Simulation summary

Task: estimate the r2SCAN+U, quasi-harmonic to first order, at constant pressure, with the electrons' part, if any result for delafossite CuFeO2 [R-3m].
Answer: heat capacity at constant pressure at 300 K (r2SCAN+U) 79.6 J/(mol K)
When CuFeO2 (R-3m) is measured, the heat capacity is 80 J/(mol K) (298 K).

Task: estimate the r2SCAN+U, quasi-harmonic to first order, at constant pressure, with the electrons' part, if any result for Li3VO4 (trilithium vanadate) [P-43m].
Answer: heat capacity at constant pressure at 300 K (r2SCAN+U) 143.2 J/(mol K)

Task: estimate the r2SCAN+U, quasi-harmonic to first order, at constant pressure, with the electrons' part, if any result for ScCrTeO6 [P-31c].
Answer: heat capacity at constant pressure at 300 K (r2SCAN+U) 162.0 J/(mol K)

Q: What does r2SCAN+U, quasi-harmonic to first order, at constant pressure, with the electrons' part, if any give for TiMgTeO6 [P4_2nm]?
A: The heat capacity at constant pressure at 300 K (r2SCAN+U) is 162.0 J/(mol K).

Task: estimate the r2SCAN+U, quasi-harmonic to first order, at constant pressure, with the electrons' part, if any result for BaMn2O4 [Pbcn].
Answer: heat capacity at constant pressure at 300 K (r2SCAN+U) 140.0 J/(mol K)

Q: What does r2SCAN+U, quasi-harmonic to first order, at constant pressure, with the electrons' part, if any give for trirutile MoCr2O6?
A: The heat capacity at constant pressure at 300 K (r2SCAN+U) is 162.9 J/(mol K).

Q: What does r2SCAN+U, quasi-harmonic to first order, at constant pressure, with the electrons' part, if any give for Ag2Ba4O7 [P2_1/c]?
A: The heat capacity at constant pressure at 300 K (r2SCAN+U) is 290 J/(mol K).

Task: estimate the r2SCAN+U, quasi-harmonic to first order, at constant pressure, with the electrons' part, if any result for LaTiRuO6 [P6322].
Answer: heat capacity at constant pressure at 300 K (r2SCAN+U) 172.8 J/(mol K)

Task: estimate the r2SCAN+U, quasi-harmonic to first order, at constant pressure, with the electrons' part, if any result for VLi2O3 [C2/m].
Answer: heat capacity at constant pressure at 300 K (r2SCAN+U) 114.0 J/(mol K)

Task: estimate the r2SCAN+U, quasi-harmonic to first order, at constant pressure, with the electrons' part, if any result for Mn7SiO12 [I41/acd].
Answer: heat capacity at constant pressure at 300 K (r2SCAN+U) 376 J/(mol K)
In the lab, it shows a heat capacity of 380.79 J/(mol K) (braunite, 298 K).

Task: estimate the r2SCAN+U, quasi-harmonic to first order, at constant pressure, with the electrons' part, if any result for Mn2SrO3 [P-3m1].
Answer: heat capacity at constant pressure at 300 K (r2SCAN+U) 135.0 J/(mol K)

Q: What does r2SCAN+U, quasi-harmonic to first order, at constant pressure, with the electrons' part, if any give for Mn3Ni2O8 [C2/m]?
A: The heat capacity at constant pressure at 300 K (r2SCAN+U) is 233 J/(mol K).

Task: estimate the r2SCAN+U, quasi-harmonic to first order, at constant pressure, with the electrons' part, if any result for MnLi2Si2O6 [Fdd2].
Answer: heat capacity at constant pressure at 300 K (r2SCAN+U) 184 J/(mol K)

Q: What does r2SCAN+U, quasi-harmonic to first order, at constant pressure, with the electrons' part, if any give for NbCr2Y4SbO14 [C2]?
A: The heat capacity at constant pressure at 300 K (r2SCAN+U) is 425 J/(mol K).

Task: estimate the r2SCAN+U, quasi-harmonic to first order, at constant pressure, with the electrons' part, if any result for NiGd2BaO5 [Immm].
Answer: heat capacity at constant pressure at 300 K (r2SCAN+U) 195.3 J/(mol K)

Task: estimate the r2SCAN+U, quasi-harmonic to first order, at constant pressure, with the electrons' part, if any result for GaFeBi2O6 [R3].
Answer: heat capacity at constant pressure at 300 K (r2SCAN+U) 206 J/(mol K)

Task: estimate the r2SCAN+U, quasi-harmonic to first order, at constant pressure, with the electrons' part, if any result for CuCrO2 (copper(I) chromite) [R-3m].
Answer: heat capacity at constant pressure at 300 K (r2SCAN+U) 74.8 J/(mol K)
Experimentally, it has a heat capacity of 76.52 J/(mol K) (powder, 298.15 K, DSC and drop calorimetry).

Q: What does r2SCAN+U, quasi-harmonic to first order, at constant pressure, with the electrons' part, if any give for CuTi2O5 [C2/c]?
A: The heat capacity at constant pressure at 300 K (r2SCAN+U) is 152.0 J/(mol K).

Q: What does r2SCAN+U, quasi-harmonic to first order, at constant pressure, with the electrons' part, if any give for WAlO4 [P2_1/c]?
A: The heat capacity at constant pressure at 300 K (r2SCAN+U) is 103.8 J/(mol K).

Task: estimate the r2SCAN+U, quasi-harmonic to first order, at constant pressure, with the electrons' part, if any result for CaMn4O5 [R-3m].
Answer: heat capacity at constant pressure at 300 K (r2SCAN+U) 219 J/(mol K)

Q: What does r2SCAN+U, quasi-harmonic to first order, at constant pressure, with the electrons' part, if any give for NiC2O4 (nickelous oxalate) [P2_1/c]?
A: The heat capacity at constant pressure at 300 K (r2SCAN+U) is 104.3 J/(mol K).

Q: What does r2SCAN+U, quasi-harmonic to first order, at constant pressure, with the electrons' part, if any give for FeSbO4 (ferric antimonate) [Cmmm]?
A: The heat capacity at constant pressure at 300 K (r2SCAN+U) is 111.0 J/(mol K).

Task: estimate the r2SCAN+U, quasi-harmonic to first order, at constant pressure, with the electrons' part, if any result for Mn2BaO3 [Immm].
Answer: heat capacity at constant pressure at 300 K (r2SCAN+U) 132.6 J/(mol K)

Q: What does r2SCAN+U, quasi-harmonic to first order, at constant pressure, with the electrons' part, if any give for Ni2GeO4 (nickel orthogermanate) [Fd-3m]?
A: The heat capacity at constant pressure at 300 K (r2SCAN+U) is 130.9 J/(mol K).

Task: estimate the r2SCAN+U, quasi-harmonic to first order, at constant pressure, with the electrons' part, if any result for monoclinic MoGd2O6.
Answer: heat capacity at constant pressure at 300 K (r2SCAN+U) 176.4 J/(mol K)

Task: estimate the r2SCAN+U, quasi-harmonic to first order, at constant pressure, with the electrons' part, if any result for 1T-NiLi2O2.
Answer: heat capacity at constant pressure at 300 K (r2SCAN+U) 93.0 J/(mol K)

Task: estimate the r2SCAN+U, quasi-harmonic to first order, at constant pressure, with the electrons' part, if any result for MnCaNaO4 [Pnma].
Answer: heat capacity at constant pressure at 300 K (r2SCAN+U) 137.2 J/(mol K)

Task: estimate the r2SCAN+U, quasi-harmonic to first order, at constant pressure, with the electrons' part, if any result for double perovskite MoNiBa2O6.
Answer: heat capacity at constant pressure at 300 K (r2SCAN+U) 205 J/(mol K)

Q: What does r2SCAN+U, quasi-harmonic to first order, at constant pressure, with the electrons' part, if any give for NiGeO3 [R-3]?
A: The heat capacity at constant pressure at 300 K (r2SCAN+U) is 91.5 J/(mol K).

Q: What does r2SCAN+U, quasi-harmonic to first order, at constant pressure, with the electrons' part, if any give for TiLaSbO6 [P6_322]?
A: The heat capacity at constant pressure at 300 K (r2SCAN+U) is 170.1 J/(mol K).

Q: What does r2SCAN+U, quasi-harmonic to first order, at constant pressure, with the electrons' part, if any give for TiTaO4 [P21/c]?
A: The heat capacity at constant pressure at 300 K (r2SCAN+U) is 114.0 J/(mol K).

Task: estimate the r2SCAN+U, quasi-harmonic to first order, at constant pressure, with the electrons' part, if any result for Ti3V2O9 [C2/c].
Answer: heat capacity at constant pressure at 300 K (r2SCAN+U) 263 J/(mol K)